alpha-Mg3Bi2 (P-3m1): calculated and measured properties

Lattice constant a. Experiment gives 4.675 Å (hexagonal) and 4.68 Å (α hP5). Calculations give 4.657 Å with r2SCAN, 4.646 Å with r2SCAN+D4, 4.658 Å with PBEsol, 4.713 Å with PBE, 4.669 Å with HSE06, 4.685 Å with optB88-vdW, 4.636 Å with HSEsol, 4.666 Å with PBE0, 4.604 Å with LDA, 4.799 Å with vdW-DF2, 4.769 Å with BLYP, 4.657 Å with r2SCANh, 4.672 Å with optB86b-vdW and 4.662 Å with MS2.

Density. In the lab it is 5.945 g/cm³ (298 K). Calculations give 5.84 g/cm³ with r2SCAN, 5.82 g/cm³ with optB86b-vdW, 5.99 g/cm³ with HSEsol, 5.91 g/cm³ with r2SCAN+rVV10, 5.694 g/cm³ with PBE and 5.92 g/cm³ with PBEsol.

Lattice constant c. Measurements give 7.416 Å (La2O3 type, low-temperature alpha form), 7.39 Å (hexagonal), 7.42 Å (D5_2 type) and 7.388 Å (synchrotron powder XRD). Calculations give 7.198 Å with HSE06+D3, 7.373 Å with r2SCAN+rVV10, 7.351 Å with AM05, 7.269 Å with LDA, 7.367 Å with HSE06, 7.346 Å with SCAN, 7.328 Å with OFR2, 7.521 Å with BEEF-vdW, 7.419 Å with PBE, 7.397 Å with r2SCAN, 7.328 Å with PBEsol, 7.373 Å with r2SCAN+D4, 7.343 Å with r2SCAN+D3 and 7.369 Å with PBE0.

Entropy at 300 K. Measurements give 191.9 J/(mol K) (standard entropy, 298 K) and 45.85 cal/(mol K) (standard entropy, 298 K). Calculations give 209.1 J/(K mol Mg3Bi2) with PBEsol and 209.8 J/(K mol Mg3Bi2) with PET-OMAD-S (machine-learned potential).

Shear modulus. Measurements give 13.4 GPa (resonant ultrasound spectroscopy). Calculations give 17 GPa with r2SCAN, 15.6 GPa with PBE0, 15 GPa with HSE06, 16.8 GPa with r2SCANh, 15.74 GPa with PBEsol, 14.7 GPa with BEEF-vdW, 16.96 GPa with LDA, 14 GPa with PBE, 16.3 GPa with AM05, 17.8 GPa with OFR2, 12.8 GPa with rVV10, 13.56 GPa with PBEsol+SOC, 21.3 GPa with HSE06+D3 and 17.2 GPa with r2SCAN0.